DFT results

1. orthorhombic Sr2Cu4Al5 in Fmmm: r2SCAN reflectance at 450 nm 56 %, reflectance at 550 nm 57 %, reflectance at 633 nm 60 %, reflectance at 650 nm 60 %
2. TaON(100) (P2_1/c)/4H SiC(11-20) stack: r²SCAN+rVV10 interfacial work of separation 3.60 J/m2, shortest interatomic distance across the interface 1.65 Å, interface dipole (ID) 0.189 eV
3. Rb2MgHgF6 in Fm-3m: r²SCAN shifted to the HSE06 gap refractive index in the long-wavelength limit 1.52, high-frequency dielectric constant 2.31, index of refraction at 589 nm 1.53, Abbe number 67, E_onset (direct absorption, α = 1/μm) 6.05 eV, calculated absorption onset energy minus bandgap 0.90 eV
4. CoAuS2 in P63/mmc, electrons: HSE06 + spin-orbit coupling peak thermoelectric power factor per relaxation time at 300 K 37 ×10¹⁰ W/(m K² s), peak thermoelectric power factor per relaxation time at 600 K 93 ×10¹⁰ W/(m K² s), peak thermoelectric power factor per relaxation time at 900 K 130 ×10¹⁰ W/(m K² s)
5. Mg4ZnSeTe4 in Cm, +1.5% biaxial strain in the (001) plane: PBEsol+D4 hole conductivity effective mass (directional harmonic mean) 0.378 m_0
6. orthorhombic KLa2CuSe4 in Cmcm: r²SCAN+rVV10 shifted to the HSE06 gap calculated absorption onset energy minus bandgap 0.51 eV, E_onset (direct absorption, α = 10/μm) 3.21 eV, direct-transition absorption coefficient α(589 nm) 0.91 per μm, ideal PCE at 0.5 μm absorber thickness (direct transitions only) 12.8 %
7. monoclinic K3Mg2PaSe6 in C2/m: HSE06 calculated band gap Eg 2.87 eV
8. tetragonal MgZnSi2P4 in I-4: HSEsol formation energy -0.42 eV atom⁻¹
9. orthorhombic GaAl4N5 in Immm, pressurized to 6 GPa: SCAN+rVV10 calculated smallest valence-to-conduction band gap at the same k-point 4.315 eV
10. InTe(100) (Fm-3m)/Pd7Se4(010) (P2_12_12) stack: r²SCAN+rVV10 shortest interatomic distance across the interface 2.55 Å
11. B3AsO6 in C2, at 300 K: r2SCAN frequency below which phonons contribute 50% of κL 79 cm-1, frequency below which phonons contribute 90% of κL 516 cm-1
12. AuCd in Pnma, on the lattice of AuGa: PBEsol near-Fermi-level density of states (DOS, window half-width ≈ 0.2 eV) 0.286 states/eV per atom
13. triclinic Y6CuBr10 in P-1: r²SCAN+rVV10 4d-projected local density of states at the Fermi level per eV per yttrium atom 0.80, 3d-projected local density of states at the Fermi level per eV per copper atom 0.34, 4p-projected local density of states at the Fermi level per eV per bromine atom 0.029
14. orthorhombic GeSi3 in Cmcm: r2SCAN cell parameter a 7.765 Å, unit cell dimension b 10.97 Å, cell parameter along the c axis 3.886 Å, calculated density 3.149 g/cc, avg. NN distance rNN 2.361 Å, shortest Si–neighbor distance in the first coordination shell 2.350 Å
15. hexagonal Y5Pb3 in P6_3/mcm: HSE06+D3 formation energy -0.81 eV atom⁻¹ [experimental value: formation enthalpy = -518.4 kJ/mol (high-temperature direct synthesis calorimetry)]
16. CoGe in P6/mmm: r2SCAN free-carrier plasma energy without interband screening 5.05 eV, lowest unscreened intraband plasma energy over electric-field directions 2.33 eV, lowest plasmon frequency 18.88 eV, LSPR quality factor −ε′/ε″ (λ = 633 nm) 0.14, opaque-surface solar absorptance α_sol 44 %, luminous transmittance of a 10 nm thick film 38 %
17. Fe2Co2PtNi in P3m1, neutral Co-on-Pt antisite, 36-atom cell: r²SCAN+rVV10 near-Fermi-level density of states (DOS, window half-width ≈ 0.4 eV) 0.600 states/eV per atom, spin polarization P close to the Fermi level -58.15 %, net spin magnetization integrated over the cell 65.18 Bohr magnetons, maximum atom-resolved spin moment 3.122 Bohr magnetons
18. monoclinic CaNiH3BP2O10 in C2/c: HSE06 calculated Eg^dir 6.35 eV
19. tetragonal Pt8Cu2ZnHg in I4/mmm: PBEsol near-Fermi-level density of states (DOS, window half-width ≈ 0.4 eV) 0.936 states/eV per atom, isotropic shear modulus μ (Hill approximation) 66.98 GPa, Young's modulus (Voigt–Reuss–Hill average) 183.4 GPa, stiffness matrix element C11 299.0 GPa, stiffness matrix element C12 211.8 GPa, stiffness matrix element C13 197.1 GPa
20. monoclinic Ca2SnF8 in C2/m: r²SCAN+D3(BJ)-ATM volume 13.7 A^3/atom
21. Bi2Te2Se/HfNBr van der Waals heterostructure: r²SCAN+rVV10 with HSE06 band edges (remark: this method failed a lab check: barrier for holes) valence band offset Ev(HfNBr) − Ev(Bi2Te2Se) -1.38 eV
22. monoclinic NaMnF4 in P2_1/c, T = 300 K: r²SCAN+U frequency below which phonons contribute 50% of κL 65 cm-1, frequency below which phonons contribute 90% of κL 241 cm-1
23. hexagonal Ga4Se3S in P6_3mc: r²SCAN + spin-orbit coupling undoped thermopower at 900 K with ∇T along a -643 μV/K
24. triclinic Sc11Nb3O24 in P1, Sc-site Fe (Fe_{Sc}), 1a site (0.53, 0.28, 0.18), most favorable growth conditions for the defect: r²SCAN with HSE06 band edges (remark: further charges may be stable) defect formation enthalpy with the Fermi energy at midgap 0.49 eV
25. tetragonal AuGa2Te5 in I4/m: r2SCAN calculated density 7.11 g/cc, energy above the convex hull of competing phases 121 meV/atom, cohesive energy 2.72 eV atom⁻¹, electronic DOS g(EF) 0.28 per eV per atom
26. tetragonal Cs2ZnSnTe4 in I-42m: r2SCAN volume 39.2 A^3/atom
27. PtAg2Au4 in C2/m: r2SCAN electric field gradient Vzz at Ag -5.45 ×10²¹ V/m², η of the EFG at Ag 0.44
28. hexagonal Mg2Rh12B7 in P-6: r2SCAN Rh 4d orbital occupancy per atom 8.2, mean energy of the filled rhodium 4d states measured from the Fermi level -3.11 eV, B 2p orbital occupancy per atom 2.4, mean energy of the filled boron 2p states measured from the Fermi level -4.42 eV
29. rock-salt NaF in Fm-3m: AM05 compressional wave velocity vp 5.54 km/s, shear sound velocity 3.32 km/s, θ_Debye 466 K [experimental value: longitudinal speed of sound = 5.666 km/s (isotropic speed), transverse speed of sound = 3.33 km/s (isotropic speed), Debye temperature = 492 K (NaCl structure, 298 K, from elastic constants)]
30. rhombohedral CsRbAl2Br8 in R-3: r²SCAN + spin-orbit coupling spin-splitting energy ΔE (VB) 0.00 meV, valence-band spin-splitting constant 0.00 eV Å, conduction-band spin splitting 0.00 meV, spin-splitting coefficient αCB 0.00 eV Å
31. AlOsO4 in I41md: HSE06 calculated Eg^dir 1.37 eV
32. TeF4 in C2/c: r²SCAN+rVV10 density of states effective mass for electrons 1.3 m_0, effective density of states in the conduction band at 300 K 3.7e+19 cm⁻³, energy offset of the second conduction band from the first 0.91 eV, valence-band hole effective mass 2.9 m_0, hole density-of-states effective mass 9.0 m_0, valence band effective density of states Nv at 300 K 6.8e+20 cm⁻³